First-principles data

Compound	Symmetry	Case	Theory	Remark	Result	experiment
AlAuCuTi	F-43m, cubic	-	DFT (r2SCAN)	-	L* (CIELAB colour) 68; CIELAB a* (+ red, − green) 4; CIELAB yellow-blue coordinate b* -1; metric chroma C*$_{ab}$ 4	-
AlAu$_{2}$InSr	P4/nmm, tetragonal	-	DFT (r2SCAN)	-	volume 22.9 Å^3/atom	-
Mn$_{2}$ZrF$_{8}$·6H$_{2}$O	C2/c, monoclinic	-	r2SCAN+U+rVV10	-	effective mass of holes at 2° to the c-axis 15 m0	-
CaGa$_{2}$	Imma, orthorhombic	-	DFT (r2SCAN)	-	Ga NQCC (absolute value) 7.31 MHz; highest nuclear quadrupole resonance frequency of gallium 4.01 MHz	CaGa2 (P63/mmc): quadrupole coupling = 18.3 MHz (for Ga, for ⁶⁹Ga, by nuclear magnetic resonance, on a powder)
CsKH2S2	Pm	-1% biaxial strain in the (100) plane	GW (G0W0 from HSE06)	-	calculated minimum direct energy gap 5.781 eV	-
CaRh$_{2}$V	P4/mmm, tetragonal	-	DFT (r2SCAN)	-	slope of ln(magnetic moment) vs. ln(volume) -0.99; bulk modulus 123 GPa	-
Fe$_{2}$O$_{6}$Pt	Pnnm, orthorhombic	-	r2SCAN+U	-	electric field gradient (EFG) V$_{zz}$ at iron nuclei 2.22 ×10²¹ V/m²; η of the EFG at Fe 0.08	-
Al$_{3}$IrMo	I4mm, tetragonal	-	DFT (r2SCAN)	-	ΔE$_{f}$ -0.46 eV atom⁻¹	-
Cu3Au(111) on LiNbO3(11−20) (lithium niobate structure)	-	-	r2SCAN+rVV10 with HSE06 band edges	-	φ$_{Bn}$ 0.875 eV	-
Pd7In5	Immm	-	DFT (r2SCAN)	-	volume 17.0 Å^3/atom	-
BBa$_{2}$FN$_{2}$	Pnma, orthorhombic	n-type carriers	r2SCAN with spin–orbit coupling	-	thermopower S with 1e+18 carriers/cm³ at 600 K -658 μV/K; thermopower S with 1e+19 carriers/cm³ at 600 K -460 μV/K; thermopower S with 1e+20 carriers/cm³ at 600 K -273 μV/K; thermopower S with 1e+21 carriers/cm³ at 600 K -114 μV/K	-
dimolybdenum carbide	P-31m, trigonal	-	DFT (r2SCAN)	-	relative spread of the superconducting gap over the Fermi surface (r2SCAN, with any SOC correction) 30 %; r2SCAN London penetration depth λ$_{L}$ in the clean limit, including any SOC correction 60 nm; clean-limit coherence length (r2SCAN, with any SOC correction) 17 nm; λ$_{ep}$⟨(ħω)²⟩ in r²SCAN, including any correction for spin–orbit coupling 1064 meV²; α²F-weighted log-average phonon energy from r2SCAN, including any correction for SOC 21.5 meV	-
CsCu$_{4}$Se$_{3}$	P4/mmm, tetragonal	-	DFT (r2SCAN)	-	C$_{11}$ 75.4 GPa; C$_{12}$ 13.2 GPa; C$_{13}$ 38.7 GPa; C$_{33}$ 56.8 GPa; C$_{44}$ 20.7 GPa; C$_{66}$ 11.2 GPa	-
BaO$_{4}$Tm$_{2}$	Cmcm, orthorhombic	-	hybrid DFT (HSE06)	4f levels left out	calculated smallest direct band-gap energy E$_{g}$,dir 4.46 eV	-
Mg$_{2}$O$_{5}$W	Cmcm, orthorhombic	(010) surface	DFT (r2SCAN)	-	E$_{surf}$ 0.75 J m⁻²	-
calcium hydroxide-II	-	-	DFT (r2SCAN)	-	electric field gradient (EFG) V$_{zz}$ at calcium nuclei -1.90 ×10²¹ V/m²; η of the EFG at Ca 0.71; Ca NQCC (absolute value) 1.87 MHz; highest nuclear quadrupole resonance frequency of calcium 0.380 MHz	Ca(OH)2 (P-3m1): quadrupole coupling = 2.56 MHz (for Ca, for ⁴³Ca, by solid-state nuclear magnetic resonance, on a powder)
La$_{2}$O	P4/mmm, tetragonal	-	DFT (r2SCAN)	-	ω$_{p}$ 5.3 eV; v$_{F}$,rms 0.49 ×10⁶ m/s; D(E$_{F}$) including both spins 1.03 per eV per atom; λ 1.45; electron-phonon coupling parameter for transport 1.44; phonon energy at which the cumulative transport electron-phonon coupling reaches half its total 9.5 meV	-
AlAsGaP	P3m1, trigonal	(11-20) surface, 3.9 Å thick film	PBEsol+D3	-	surface electron affinity (EA) 3.78 eV	-
Au$_{4}$Pt$_{4}$Zr	I4/mmm, tetragonal	-	DFT (r2SCAN)	-	ΔE$_{f}$ -0.36 eV atom⁻¹	-
As$_{3}$BiTe$_{4}$Y$_{8}$	R-3m, rhombohedral	-	r2SCAN+rVV10	-	ΔE$_{f}$ -1.66 eV atom⁻¹	-
FeP4O12	P-1	-	r2SCAN+U	-	3d orbital population per Fe atom (occupied states) 5.6; DOS-weighted average of E − E$_{VBM}$ over occupied Fe 3d states -5.71 eV; 3p orbital population per P atom (occupied states) 1.1; DOS-weighted average of E − E$_{VBM}$ over occupied P 3p states -5.85 eV; 2p orbital population per O atom (occupied states) 5.0; DOS-weighted average of E − E$_{VBM}$ over occupied O 2p states -3.12 eV	-
HfZrO4	P21	holes	HSE06 with spin–orbit coupling	-	maximum power factor divided by relaxation time at 300 K 14 ×10¹⁰ W/(m K² s); maximum power factor divided by relaxation time at 600 K 34 ×10¹⁰ W/(m K² s); maximum power factor divided by relaxation time at 900 K 46 ×10¹⁰ W/(m K² s)	-
Al$_{2}$Cu$_{4}$MgTi	P4/mmm, tetragonal	-	DFT (r2SCAN)	metallic, and in good metals electrons carry most of the heat	Pugh's ductility index (B/G) 2.03; longitudinal acoustic velocity 5.94 km s⁻¹; transverse sound velocity 3.24 km s⁻¹; mean acoustic wave velocity 3.61 km s⁻¹; Debye temperature T$_{D}$ 450 K; minimum lattice thermal conductivity κ$_{min}$ 1.2 W m⁻¹ K⁻¹	-
La$_{5}$SbSe$_{4}$	Immm, orthorhombic	121Sb Mössbauer spectroscopy	r2SCAN+rVV10	-	isomer shift at Sb nuclei (InSb standard) 1.13 mm/s; eQV_zz(Sb) 0.72 mm/s; electric field gradient (EFG) V$_{zz}$ at antimony nuclei -1.63 ×10²¹ V/m²; η of the EFG at Sb 0.72	-